With r²SCAN, we obtain for Sn2In2Ba3 [Immm] a permittivity at 633 nm (ε1) of 10 and a permittivity at 633 nm (ε2) of 17.

With r²SCAN, we obtain for tetragonal VPbO3 a volume of 13.7 Å³ per atom. Experimentally, it has a volume of 13.49 Å³/atom (293 K, diffraction).

Calculations on TlCs(010) surface [Fddd] (outermost layer TlCs, subsurface Cs4Tl4) with r²SCAN yield a tensile surface stress averaged over directions of 0.0 N/m.

With r²SCAN, we obtain for Au4Pd4Mn [I4/mmm] a colour CIELAB (L*) of 80, a colour CIELAB (a*) of 1, a colour CIELAB (b*) of 5 and a colour CIELAB (C*) of 5.

Calculations on Ta2ZnCaN2O4 [I-42m] with GGA-PBEsol yield a calculated band gap of 0.84 eV.

Calculations on clinopyroxene MnCaGe2O6 with r²SCAN+U yield an energy above hull of 0.0 meV/atom and a density of 4.50 g/cm³.

With GGA-PBEsol, we obtain for PtMn3 [P-4m2] ((100) plane strained biaxially by +1.5%) a net moment of 0.00 μB per atom.

Calculations on BaTe3O7 [P21/c] with MPB, on r²SCAN with the gap of HSE06 yield a shortest wavelength at which a waveguide's dispersion is anomalous of 687 nm.